DFT results

formula; space group; system; functional; remark; result; experiment
Be2 S1 Se4 Zn3; No. 160; at 2 GPa; DFT-PBEsol; -; "lowest optical phonon frequency at Γ (imaginary shown as negative) 40.92 cm-1; average high-frequency dielectric constant 6.577; long-wavelength refractive index n_∞ averaged over polarisation directions 2.565; birefringence n_∥ − n_⊥ relative to the optic axis 0.019"; -
IrRh7; Fm-3m; -; DFT-PBEsol; -; computed E_g 0.0 eV; -
Al3 Mn1 Ni2; No. 123; -; DFT-r2SCAN; -; E_f -0.6 eV/atom; -
Ag1 Cu1 Ge1 Te4 Zn1; No. 82; -1.5% biaxial strain in the (001) plane; r2SCAN-L; -; DOS near E_F (about ±0.2 eV) 0.082 states/eV per atom; -
Nb3 S6 Sn1; No. 182; p-type carriers; HSE06 with spin–orbit coupling; -; "Seebeck coefficient (1e+18 cm⁻³ doping, 600 K) 23 μV/K; Seebeck coefficient (1e+19 cm⁻³ doping, 600 K) 23 μV/K; Seebeck coefficient (1e+20 cm⁻³ doping, 600 K) 22 μV/K; Seebeck coefficient (1e+21 cm⁻³ doping, 600 K) 18 μV/K"; -
Cl6 Cu2 Na2 Tl1; No. 2; -; r2SCAN+rVV10; -; mean atomic volume 24 Å³/atom; -
a-La₀.₇Zn₀.₃O₁.₃₅–4H-SiC interface; -; -; r2SCAN with hybrid band edges; "a learned potential made the glass; this method failed a lab check: barrier for electrons"; conduction band discontinuity ΔE_c (positive if higher in La₀.₇Zn₀.₃O₁.₃₅) -0.095 eV; -
La2 Rh4 Sb3 Sn1; No. 115; -; DFT-r2SCAN; -; "electron occupation of the 5d subshell per lanthanum atom 2.1; DOS-weighted average of E − E_F over occupied La 5d states -2.41 eV; electron occupation of the 4f subshell per lanthanum atom 0.2; DOS-weighted average of E − E_F over occupied La 4f states -1.80 eV; electron occupation of the 4d subshell per rhodium atom 8.5; DOS-weighted average of E − E_F over occupied Rh 4d states -2.62 eV"; -
ordered ZnSe₀.₂₅S₀.₇₅; No. 215; (110) surface, Zn₂S₂ termination above Zn₂SeS, from the bulk band edges; DFT-r2SCAN; -; E_vac − E_CBM 3.8 eV; -
Hf1 Li2 O3; No. 15; mobile electrons; r2SCAN with spin–orbit coupling; -; "Seebeck coefficient (1e+18 cm⁻³ doping, 900 K) -676 μV/K; Seebeck coefficient (1e+19 cm⁻³ doping, 900 K) -478 μV/K; Seebeck coefficient (1e+20 cm⁻³ doping, 900 K) -289 μV/K; Seebeck coefficient (1e+21 cm⁻³ doping, 900 K) -133 μV/K"; -
MgPt3O8; R-3m; -; r2SCAN+rVV10; -; "electric field gradient V_zz at Mg 1.00 ×10²¹ V/m²; EFG asymmetry parameter η at the Mg site 0.00; absolute value of eQV_zz/h at the magnesium nucleus 4.82 MHz; highest ν_NQR(Mg) 1.45 MHz"; -
O2 Sn1; No. 40; -; AM05; -; computed lowest direct bandgap 2.525 eV; O2 Sn1 (rutile, P42/mnm): band gap 3.8 eV (powder, UV-vis-NIR diffuse reflectance)
Y2Ti2O5Se2; I4/mmm; electrons; HSE06 with spin–orbit coupling; -; "Seebeck coefficient (1e+18 cm⁻³ doping, 600 K) -625 μV/K; Seebeck coefficient (1e+19 cm⁻³ doping, 600 K) -427 μV/K; Seebeck coefficient (1e+20 cm⁻³ doping, 600 K) -230 μV/K; Seebeck coefficient (1e+21 cm⁻³ doping, 600 K) -57 μV/K"; -
anti-Ruddlesden-Popper Ca4Sb2O; I4/mmm; (101) surface, ending in Ca over Sb, from the bulk band edges; r2SCAN+rVV10; -; surface ionisation energy 3.2 eV; -
Ca1 Ga2 O6 Sn1; No. 148; -; DFT-r2SCAN; -; bulk modulus B 120 GPa; -
Cs2SrF4; I4/mmm; at 2 GPa; DSH; -; computed lowest direct bandgap 11.51 eV; -